First-principles data

compound  symmetry  functional  remark  result  experiment
WMoIrPt  Pmmm  PBEsol+DMFT  -  electronic specific-heat coefficient γ 5.944 mJ/(mol K²)  -
orthorhombic La4Ag3Zn intermetallic  Pmm2  r2SCAN meta-GGA  -  energy above the hull (EAH) 22 meV atom⁻¹; cohesive energy of the solid 3.49 eV/atom; total density of states (TDOS) at EF 0.93 per eV per atom; γ_band 17.44 mJ/(mol K²); D_calc 6.91 g cm⁻³  -
tetragonal TaV3Al12 intermetallic  P4_2/mnm  PBEsol, harmonic, at constant volume  -  harmonic lattice specific heat at 298 K computed with the PBEsol functional 344 J/(mol K)  -
V-phase Ni4Nb4Si7  -  r2SCAN meta-GGA  -  S_vib(50 K) 12 J/(mol K); S_vib(100 K) 76 J/(mol K); S_vib(200 K) 228 J/(mol K); S_vib(298 K) 351 J/(mol K); S_vib(600 K) 592 J/(mol K); S_vib(1000 K) 780 J/(mol K)  -
melt-quenched amorphous Hf0.58La0.21Ti0.21O1.9  -  r2SCAN+rVV10  a learned potential made the glass  S_vib(300 K) 2.51 k_B per atom; zero-point energy 65.8 meV atom⁻¹  -
CuAu8  I4/mmm  r2SCAN meta-GGA  -  energy above the hull (EAH) 6 meV atom⁻¹; cohesive energy of the solid 3.48 eV/atom; total density of states (TDOS) at EF 0.27 per eV per atom; γ_band 5.76 mJ/(mol K²); D_calc 17.86 g cm⁻³; formation energy E_f calculated with spin–orbit coupling (SOC) -0.014 eV/atom  -
YbSc2Bi  Cmcm  r2SCAN+rVV10  -  energy above the hull (EAH) 0.0 meV atom⁻¹; cohesive energy of the solid 3.91 eV/atom; total density of states (TDOS) at EF 0.64 per eV per atom; γ_band 6.04 mJ/(mol K²); D_calc 7.27 g cm⁻³; formation energy E_f calculated with spin–orbit coupling (SOC) -0.582 eV/atom  -
hexagonal ScTa6Sn6 intermetallic  P6/mmm  r2SCAN meta-GGA  -  energy above the hull (EAH) 0.0 meV atom⁻¹; cohesive energy of the solid 5.67 eV/atom; total density of states (TDOS) at EF 0.16 per eV per atom; γ_band 4.9 mJ/(mol K²); D_calc 11.25 g cm⁻³; formation energy E_f calculated with spin–orbit coupling (SOC) -0.186 eV/atom  -
orthorhombic YScHf2N4 (yttrium scandium hafnium nitride)  Imma  r2SCAN meta-GGA  -  energy above the hull (EAH) 26 meV atom⁻¹; cohesive energy of the solid 7.02 eV/atom; total density of states (TDOS) at EF 0.21 per eV per atom; γ_band 4.00 mJ/(mol K²); D_calc 9.30 g cm⁻³; formation energy E_f calculated with spin–orbit coupling (SOC) -2.017 eV/atom  -
orthorhombic ZrCoSi2 (zirconium cobalt silicide)  Immm  r2SCAN meta-GGA  -  energy above the hull (EAH) 34 meV atom⁻¹; cohesive energy of the solid 5.65 eV/atom; total density of states (TDOS) at EF 0.30 per eV per atom; γ_band 2.84 mJ/(mol K²); D_calc 5.89 g cm⁻³  -
rhombohedral Fe17Y2N3  -  r2SCAN meta-GGA  -  energy above the hull (EAH) 116 meV atom⁻¹; cohesive energy of the solid 4.90 eV/atom; total density of states (TDOS) at EF 0.41 per eV per atom; γ_band 21.6 mJ/(mol K²); D_calc 7.08 g cm⁻³  -
tetragonal ZnErAsO  P4/nmm  r2SCAN meta-GGA  -  S_vib(50 K) 14.8 J/(mol K); S_vib(100 K) 44.4 J/(mol K); S_vib(200 K) 92.0 J/(mol K); S_vib(298 K) 126.0 J/(mol K); S_vib(600 K) 191.6 J/(mol K); S_vib(1000 K) 241.6 J/(mol K)  -
monoclinic Au2AgNiIn2 intermetallic  C2  PBEsol+DMFT  -  electronic specific-heat coefficient γ 9.072 mJ/(mol K²)  -
scheelite-type CaSeO4  -  r2SCAN+rVV10, harmonic  -  maximum phonon energy ħω_max (r²SCAN) 934 cm-1; r²SCAN-calculated S_vib at 298 K 110.4 J/(mol K); largest imaginary phonon frequency (r2SCAN, given as negative, 0 if none) 0 cm-1; harmonic lattice heat capacity per unit volume CV/V at 298 K (r2SCAN including dispersion) 2.467 MJ/(m³·K)  -
rhombohedral NbS2 (niobium sulfide)  R-3m  PBEsol+DMFT  -  electronic specific-heat coefficient γ 5.307 mJ/(mol K²)  NbS2 (P63/mmc): Sommerfeld coefficient = 18.39 mJ/(mol K²) (below 10 K, from the heat capacity, on a polycrystal)
orthorhombic FeNi3 intermetallic  Pmmn  r2SCAN meta-GGA  -  energy above the hull (EAH) 37 meV atom⁻¹; cohesive energy of the solid 4.75 eV/atom; total density of states (TDOS) at EF 0.71 per eV per atom; γ_band 6.72 mJ/(mol K²); D_calc 8.89 g cm⁻³  -